Within HSE06, OsPS [P21/c] is found to have an optical dielectric constant of 13.6, a refractive index n of 3.69, a refractive index anisotropy (Δn) of 0.121, a sub-bandgap reflectance of 0.329 and an α_el of 8.79 Å³ per formula unit.
Within HSE06, Tm2OS2 [P21/c] is found to have an optical dielectric constant of 5.51, a refractive index n of 2.35, a refractive index anisotropy (Δn) of 0.080, a sub-bandgap reflectance of 0.162 and an α_el of 13.1 Å³ per formula unit.
Rb2LiDyBr6 [Fm-3m] was studied in r2SCAN and r2SCAN+rVV10 (remark: has imaginary modes), where its optical dielectric constant equals 3.08, its refractive index n equals 1.76, its refractive index anisotropy (Δn) equals 0.000, its sub-bandgap reflectance equals 0.075, its α_el equals 31.2 Å³ per formula unit and its largest ω_LO among the polar modes equals 269 cm⁻¹.
NaSmTe2 [R-3m] was studied in HSE06, where its optical dielectric constant equals 6.61, its refractive index n equals 2.57, its refractive index anisotropy (Δn) equals 0.328, its sub-bandgap reflectance equals 0.194 and its α_el equals 20.0 Å³ per formula unit.
Within r²SCAN, BaSn2O3 [Cmcm] is found to have an optical dielectric constant of 5.46, an ionic part of the relative permittivity of 7.84, a refractive index n of 2.34, a refractive index anisotropy (Δn) of 0.225, a sub-bandgap reflectance of 0.160 and an α_el of 17.8 Å³ per formula unit.
Within r2SCAN and r2SCAN+rVV10, GeSbF5 [P1] is found to have an optical dielectric constant of 2.81, an ionic part of the relative permittivity of 9.58, a refractive index n of 1.68, a refractive index anisotropy (Δn) of 0.094, a sub-bandgap reflectance of 0.064 and an α_el of 9.97 Å³ per formula unit.
Within r2SCAN and HSE06, Ca2CuF8 [C2/m] is found to have an optical dielectric constant of 2.97, an ionic part of the relative permittivity of 4.06, a refractive index n of 1.72, a refractive index anisotropy (Δn) of 0.148, a sub-bandgap reflectance of 0.070 and an α_el of 13.4 Å³ per formula unit.
CuSeF [C2/m] was studied in HSE06, where its optical dielectric constant equals 8.04, its refractive index n equals 2.83, its refractive index anisotropy (Δn) equals 1.568, its sub-bandgap reflectance equals 0.229 and its α_el equals 7.93 Å³ per formula unit.
Within r²SCAN, trirutile-type MgTa2O6 is found to have an optical dielectric constant of 4.69, an ionic part of the relative permittivity of 26.7, a refractive index n of 2.16, a refractive index anisotropy (Δn) of 0.098, a sub-bandgap reflectance of 0.135 and an α_el of 13.5 Å³ per formula unit. When MgTa2O6 (P42/mnm) is measured, the refractive index is 2.07 (in the basal plane, direct focusing in a polarizing microscope).
Within r²SCAN, Gd2S3-type Y2O3 [Pnma] is found to have an optical dielectric constant of 4.39, an ionic part of the relative permittivity of 20.2, a refractive index n of 2.10, a refractive index anisotropy (Δn) of 0.059, a sub-bandgap reflectance of 0.125 and an α_el of 8.11 Å³ per formula unit. In the lab, Y2O3 (Ia-3) shows an electronic permittivity of 3.64 and a refractive index of 1.86 (at 4000 nm).
SrTiGeO5 [P21/c] was studied in r²SCAN, where its optical dielectric constant equals 4.21, its ionic part of the relative permittivity equals 21.2, its refractive index n equals 2.05, its refractive index anisotropy (Δn) equals 0.166, its sub-bandgap reflectance equals 0.119 and its α_el equals 12.6 Å³ per formula unit.
AgZnRhF6 [P-31c] was studied in r²SCAN, where its optical dielectric constant equals 2.99, its ionic part of the relative permittivity equals 3.12, its refractive index n equals 1.73, its refractive index anisotropy (Δn) equals 0.058, its sub-bandgap reflectance equals 0.071 and its α_el equals 12.0 Å³ per formula unit.
BaAlBO4 [Cm] was studied in HSE06, where its optical dielectric constant equals 2.77, its refractive index n equals 1.66, its refractive index anisotropy (Δn) equals 0.026, its sub-bandgap reflectance equals 0.062 and its α_el equals 8.40 Å³ per formula unit.
Within r2SCAN and r2SCAN+rVV10, CsErZnSe3 [Cmcm] is found to have an optical dielectric constant of 5.06, an ionic part of the relative permittivity of 5.28, a refractive index n of 2.25, a refractive index anisotropy (Δn) of 0.303, a sub-bandgap reflectance of 0.148 and an α_el of 24.0 Å³ per formula unit.
CaLaAlO4 [I4mm] was studied in r²SCAN, where its optical dielectric constant equals 3.98, its ionic part of the relative permittivity equals 17.4, its refractive index n equals 2.00, its refractive index anisotropy (Δn) equals 0.022, its sub-bandgap reflectance equals 0.110 and its α_el equals 10.1 Å³ per formula unit.
Within HSE06, o-HfO2 [Pca21] is found to have an optical dielectric constant of 4.41, a refractive index n of 2.10, a refractive index anisotropy (Δn) of 0.045, a sub-bandgap reflectance of 0.126 and an α_el of 4.24 Å³ per formula unit. Experiment gives HfO2 (phase not stated) an electronic permittivity of 4 (refractive index squared) and a refractive index of 1.95 (infrared).
Within r2SCAN+rVV10 shifted to the HSE06 gap, ZrICl2 [Cmcm] is found to have an optical dielectric constant of 12.6, a Δn (long-wavelength limit) of 3.502, a Δn(589 nm) of 1.977, a direct optical absorption onset E_onset at 1 μm⁻¹ of 1.03 eV and a calculated absorption threshold measured from the band-gap energy of 0.15 eV.
Within HSE06, Gd5Y3O12 [I212121] is found to have an optical dielectric constant of 3.62, a refractive index n of 1.90, a refractive index anisotropy (Δn) of 0.000, a sub-bandgap reflectance of 0.097 and an α_el of 34.4 Å³ per formula unit.